Simulation summary

HfTiNi2W2 (space group Imm2) / TASK / DOS within ~0.2 eV of E_F: 1.084 states/eV per atom
CoPW4 (space group P4/mcc) / PBEsol / V/N: 13.8 Å^3/atom
AlCu4Ni (space group P4/mmm) / HSEsol+SOC / DOS within ~0.2 eV of E_F: 0.267 states/eV per atom
zirconium(IV) oxide (space group C2/m) / PBEsol / lowest Γ-point phonon frequency excluding acoustic modes (imaginary reported as negative): 95.42 cm-1 / average lattice thermal conductivity at 300 K: 8.256 W/m·K / lattice thermal conductivity (κ_xx + κ_yy + κ_zz)/3 at 300 K with one isotope per element: 8.301 W/m·K; vs lab value: ZrO2 (phase not stated): thermal conductivity 0.0195 W/(cm K) (ceramic, 298 K)
barium metastannate (space group P2_1/c) / HSE06 / theoretical smallest direct gap: 4.10 eV / theoretical SOC-corrected band gap: 4.09 eV / theoretical E_g^dir (with SOC): 4.09 eV; vs lab value: BaSnO3 (cubic perovskite, Pm-3m): smallest direct gap 3.57 eV (single crystal, 300 K, STEM-EELS), band gap 2.97 eV (single crystal, 300 K, STEM-EELS)
Co6PdY12 (space group Im-3) / r²SCAN + spin-orbit coupling / orbital magnetic moment of yttrium with spins along the a axis: -0.004 μB / orbital magnetic moment of cobalt with spins along the a axis: 0.038 μB / orbital magnetic moment of palladium with spins along the a axis: -0.005 μB
hexagonal lanthanum sesquioxide, Ge-on-La substitution neighboring an interstitial H atom / HSE06 (remark: the host may rearrange around Ge_La–H_i(0)) / defect magnetic moment μ in the q = 0 state: 0 μB
amorphous SiO2-GeO2-Al2O3-B2O3 (33.1 mol% GeO2, 7.4 mol% Al2O3 and 6.9 mol% B2O3, balance SiO2) / r²SCAN+rVV10 (remark: a learned potential made the glass; this method failed its lab check; its conductivities tend to be low) / Allen–Feldman κ at 100 K: 0.408 W/m·K / Allen–Feldman κ at 150 K: 0.537 W/m·K / Allen–Feldman κ at 200 K: 0.620 W/m·K / Allen–Feldman κ at 250 K: 0.678 W/m·K / Allen–Feldman κ at 400 K: 0.780 W/m·K / Allen–Feldman κ at 500 K: 0.817 W/m·K
MnCo3Ga4 (space group P4/mmm) / r2SCAN / modulus of rigidity: 72 GPa / modulus of elasticity: 185 GPa
Cs4HfSe4 (space group I-42m) / r²SCAN+rVV10 / modulus of rigidity: 5.0 GPa / modulus of elasticity: 13.8 GPa / Poisson coefficient: 0.37 / mass density: 4.54 g/cm^3 / inverse volume compressibility: 17.5 GPa / universal anisotropy index (5G_V/G_R + K_V/K_R − 6): 4.7
MgY2Zn (space group P4/mmm) / r2SCAN / ΔE_f: -0.21 eV/atom
AgCd2GaSe4 (space group I-42m), Se vacancy / DD-RSH-CAM / ε(2+/0) − E_v: 1.16 eV / E_c − ε(2+/0): 0.78 eV
AgCrP2Se6 (space group C2) / r²SCAN+rVV10 and PBEsol+U / C44: 7.3 GPa / C55: 7.7 GPa / C66: 28.5 GPa / C15: 0.0 GPa / C25: -0.6 GPa / C35: -0.2 GPa
BiFS2Sr (space group P4/nmm), Bi vacancy / r²SCAN+rVV10 with HSE06 band edges (remark: By its imaginary polar vibration the perfect crystal would distort at 0 K, and these numbers are for the undistorted form) / ε(3+/+) − E_v: 0.27 eV / E_c − ε(3+/+): 0.96 eV / ε(+/-) − E_v: 0.60 eV / E_c − ε(+/-): 0.63 eV
yavapaiite-type BaO8P2Zr / r2SCAN / average Bader volume per Ba atom: 25.7 Å3 / average Bader volume per Zr atom: 10.0 Å3 / average Bader volume per P atom: 2.8 Å3 / average Bader volume per O atom: 16.8 Å3
Ag2Cl6Te (space group R-3) / r²SCAN + spin-orbit coupling / valence-band spin splitting: 0.00 meV / k-linear spin-splitting coefficient of the valence band: 0.00 eV Å / conduction-electron spin splitting: 0.00 meV / conduction band spin splitting parameter α_c: 0.00 eV Å
ZrTi3N4 (space group Cmmm) / r2SCAN / relative change in cell parameter a (%) for a relative volume change of 1%: 0.33 / axial strain ε_b (%) at a volume strain of 1%: 0.32 / per cent change in c-axis length for a unit-cell volume change of 1 per cent: 0.35
BaGaIn2Ru (space group P4/mmm) / r2SCAN / mean Bader charge on barium atoms: 1.11 e / mean Bader charge on ruthenium atoms: -1.00 e / mean Bader charge on indium atoms: -0.03 e / mean Bader charge on gallium atoms: -0.04 e
ScSn2Zn (space group P4/mmm) / r2SCAN / worst-axis ρ_0λ: 13.5 ×10⁻¹⁶ Ω m²
CsK2TaTe4 (space group I-42m) / r²SCAN+rVV10 / E_hull: 35 meV atom⁻¹ / E_coh: 3.56 eV/atom / mass density: 4.59 g/cm^3 / DFT+SOC formation energy: -0.940 eV/atom
Cl6Li2Sn (space group P-31m) / r²SCAN+rVV10 / nearest-neighbour Sn–Cl distance: 2.45 Å / nearest-neighbour Li–Cl distance: 2.54 Å
alpha-B (space group R-3m) / r2SCAN / root-mean-square displacement of B along one axis at 0 K: 0.050 Å
LaSiZn (space group P6_3/mmc) / r2SCAN / a: 4.201 Å / c lattice constant: 8.846 Å / mass density: 5.707 g/cm^3 / mean nearest-neighbour (NN) spacing: 2.711 Å / minimum nearest-neighbour distance: 2.426 Å
Hf2IrGa3 (space group Cm) / r2SCAN / incompressibility: 150 GPa
double perovskite La2MnO6Zn / r²SCAN+U shifted to the HSE06 gap / zero-frequency electronic refractive index: 2.30 / ε_inf: 5.28 / 589 nm refractive index: 2.39 / zero-frequency electronic birefringence Δn(0): 0.029 / birefringence at 589 nm: 0.033 / Abbe number: 17
KYTe2 (space group R-3m) / HSE06 / N_v*K* (electrons, HSE06): 4.6 / minimum eigenvalue of the electron effective mass tensor at the HSE06 level: 0.43 mₑ / maximum eigenvalue of the electron effective mass tensor at the HSE06 level: 0.77 mₑ / smallest HSE06-calculated vertical energy difference between the electron band and the next band near the CB edge: 1.88 eV / assured Fermi surface complexity factor for electrons from HSE06: 4.6 / assured m*_DOS,e (HSE06): 1.39 mₑ
CdMg2SSe3Zn (space group Cm) / r2SCAN / a: 15.26 Å / cell parameter along the b axis: 4.134 Å / c lattice constant: 14.38 Å / mass density: 4.108 g/cm^3 / mean nearest-neighbour (NN) spacing: 2.478 Å / ∠(a, c) of the conventional cell: 118.0 degrees
AgBO14S4 (space group P2_1/c) / r²SCAN + spin-orbit coupling / valence-band spin splitting: 0.00 meV / k-linear spin-splitting coefficient of the valence band: 0.00 eV Å / conduction-electron spin splitting: 0.00 meV / conduction band spin splitting parameter α_c: 0.00 eV Å
Br3C6F3 (space group C2/c) / SCAN / theoretical smallest direct gap: 3.241 eV
LaMnSe3 (space group P2_1/c) / r²SCAN+rVV10 / total magnetic moment per atom: 0.00 Bohr magnetons per atom
As2Cd2PSbSi2 (space group C2), uniaxial strain ε = -1% along [010] / HSE06 / lowest Γ-point phonon frequency excluding acoustic modes (imaginary reported as negative): 50.79 cm-1
GaN4TaZn2 (space group Pmn2_1) / r2SCAN (remark: signs depend on the cell's orientation) / d15: 1.6 pC/N / d24: 4.1 pC/N / d31: 1.9 pC/N / d32: 2.0 pC/N / d33: -4.4 pC/N